First-principles data

With HSE06, we obtain for ordered PbSe₀.₅Te₀.₅(010) (C2/m) (4.4 Å thick) a calculated E_gap of 1.91 eV. Experimentally, bulk PbSe0.5Te0.5 (alloy, Fm-3m) has a band gap of 0.3 eV (300 K, optical gap).
Calculations on Sr₂CaSi₆ (P6/mmm) with r2SCAN yield an unscreened Drude plasma frequency ħω_p of 5.71 eV, a minimum Drude plasma frequency over polarization directions of 3.30 eV, a lowest volume plasmon energy Ep of 2.52 eV, a transparency window width above the plasmon energy of 0.00 eV, a localized surface plasmon resonance quality factor −ε1/ε2 at 633 nm of 2.1 and a fraction of incident sunlight absorbed by an opaque specimen of 36 %.